First-principles data

Q: What does r2SCAN, of the electrons alone, at long wavelengths give for NaLi2Zn3P3 (space group Imm2, orthorhombic)?
A: The birefringence is 0.011 and the refractive index is 2.982.

Q: What does r2SCAN+U give for orthorhombic Cr2Mo3O12 (space group Pbcn, orthorhombic)?
A: The density is 3.55 g/cm³ and the energy above competing phases is -21 meV/atom.

Task: estimate the r2SCAN result for Pb2CuIn3S7 (space group Cm, monoclinic).
Answer: electronic permittivity 9.73, lowest optical vibration 27 cm⁻¹, highest vibration at Γ, with the longitudinal shift 324 cm⁻¹, largest principal refractive index 3.20 and mean Born charge of In 3.93 e

Task: estimate the r2SCAN result for Rb4Na6Cd2O7 (space group R-3, rhombohedral).
Answer: density 3.57 g/cm³ and cohesive energy 2.82 eV/atom

Q: What does r2SCAN give for RbAgPb3 (space group I4mm)?
A: The formation energy is -0.16 eV/atom.

Q: What does r2SCAN+rVV10 give for YBi3O2S4 (space group P4mm, tetragonal)?
A: The electron effective mass is 0.31 m_e.

Q: What does r2SCAN give for SrAl2Si2 (space group P-3m1, trigonal)?
A: The density is 2.90 g/cm³, the energy above competing phases is -78 meV/atom, the cohesive energy is 4.02 eV/atom and the states at Fermi level is 0.08 per eV per atom.

Task: estimate the PBEsol result for alpha-MgH2 (space group P4_2/mnm, tetragonal).
Answer: elastic constant C33 132.0 GPa, elastic constant C44 36.46 GPa, Poisson's ratio (Hill average) 0.239, longitudinal speed of sound in a polycrystal 8.092 km/s, transverse speed of sound in a polycrystal 4.741 km/s and elastic Debye temperature 725.9 K

Q: What does PBEsol give for NiPdBe2 (space group P4/mmm, tetragonal)?
A: The formation energy is -0.54 eV/atom.

Task: estimate the r2SCAN+U result for KNi2CoO6 (space group P-31m, trigonal).
Answer: density 4.02 g/cm³ and energy above competing phases -35 meV/atom

Task: estimate the PET-OMAD-S (machine-learned potential) result for AlB3As4 (space group P-43m, cubic).
Answer: volume 15.9 Å³/atom

Q: What does r2SCAN give for Cs2NbHO3 (space group Cm, monoclinic)?
A: The density is 5.15 g/cm³ and the energy above competing phases is 29 meV/atom.

Task: estimate the PBEsol result for Si: the Si(001) surface with 2 C and 1 O added, structure 62cd98.
Answer: energy from the start -1.26 eV

Task: estimate the r2SCAN result for Pb2ZrTiO6 (space group Pmm2).
Answer: lowest optical phonon at the zone centre (negative if imaginary) 30.15 cm⁻¹

Task: estimate the PET-OMAD-S (machine-learned potential) result for Cd4Hg2SSe5 (space group P3m1, trigonal).
Answer: shear modulus (Hill average) 14.02 GPa, Young's modulus (Hill average) 38.57 GPa, elastic constant C11 70.74 GPa, elastic constant C12 44.99 GPa, elastic constant C13 38.23 GPa and elastic constant C33 82.32 GPa

Q: What does r2SCAN give for YMgPb (space group P6_3/mmc, hexagonal)?
A: The magnetic moment is 0.00 μB/atom.

In the lab, C (Fd-3m) at ambient pressure shows a volume of 5.67 Å³/atom (303 K, diffraction).
Q: What does MEAM (force field) give for cubic diamond (C) (pressure: 10 GPa)?
A: The volume is 5.5 Å³/atom.

Task: estimate the r2SCAN result for SrMgBiSb (space group P4/nmm).
Answer: volume 31.4 Å³/atom

Q: What does PET-MAD-S 1.6 (machine-learned potential) give for rock-salt HfN (space group Fm-3m, cubic) ((110) biaxial strain, ε = +1.2%)?
A: The energy relative to the unstrained cell is 4.468 meV/atom and the mean in-plane stress, positive in tension is 5.025 GPa.

In experiments on LaB6 (Pm-3m), the volume is 10.26 Å³/atom (diffraction).
Q: What does r2SCAN give for LaB6 (space group Pm-3m, cubic)?
A: The volume is 10.2 Å³/atom.

Task: estimate the PBE+D3(BJ) result for a sheet of CaMg2I6 (space group C2/m) (2 layers).
Answer: cleavage energy 0.21 J/m2

Q: What does r2SCAN+rVV10 give for NaC2O2 (space group P2_1/c, monoclinic)?
A: The volume is 11.8 Å³/atom.

Task: estimate the LDA result for L12 Ni3Ge (space group Pm-3m) (+1.6% uniaxial strain along [111]).
Answer: mean Fermi velocity 1.631 10⁵ m/s

Q: What does PBEsol+D3(BJ) give for the (11-20) surface of Na2Li2TeSe (space group R3m) (9.4 Å film)?
A: The surface electron affinity is 2.23 eV.